DFT results

DFT-r2SCAN predicts that bismuth orthoarsenate (BiAsO$_4$) in I4$_1$/amd, No. 141 has an electronic permittivity by r2SCAN of 4.41.
DFT-r2SCAN gives Cs2SnI6 in Fm-3m an electronic permittivity by r2SCAN of 4.65.
DFT-r2SCAN gives caesium aluminium molybdate (CsAlMo$_2$O$_8$) in P$\bar{3}$m1, No. 164 an electronic permittivity by r2SCAN of 2.81.
DFT-r2SCAN predicts that aluminium antimonate (AlSbO$_4$) in I4$_1$md, No. 109 has an electronic permittivity by r2SCAN of 3.65.
DFT-r2SCAN gives Li5 O6 Re1 in C2/m, No. 12 an electronic permittivity by r2SCAN of 4.13.
DFT-r2SCAN predicts that As4 Hg3 O12 in P$\bar{3}$1m, No. 162 has an electronic permittivity by r2SCAN of 4.25.
DFT-r2SCAN predicts that delafossite copper aluminum dioxide in R$\bar{3}$m, No. 166 has an electronic permittivity by r2SCAN of 5.25. Experiment gives it an electronic permittivity of 5.1 (single crystal, in the basal plane, fit to refractive-index dispersion from interference fringes).
DFT-r2SCAN gives N2 Sr1 Th1 in R$\bar{3}$m, No. 166 an electronic permittivity by r2SCAN of 6.92.
DFT-r2SCAN gives ordered Na$_{0.5}$Li$_{0.5}$HSO$_4$ in P1, No. 1 an electronic permittivity by r2SCAN of 2.22.
DFT-r2SCAN predicts that magnesium metasilicate (MgSiO$_3$) in Cc, No. 9 has an electronic permittivity by r2SCAN of 2.35. Measurements on MgSiO3 (Pbca) find an electronic permittivity of 2.69 (along b, 60 K, polarised infrared reflectance).
DFT-r2SCAN gives Co1 Cu2 O4 Rh1 in P2/m, No. 10 an electronic permittivity by r2SCAN of 10.29.
DFT-r2SCAN gives defect chalcopyrite mercury selenogallate in I$\bar{4}$, No. 82 an electronic permittivity by r2SCAN of 7.54.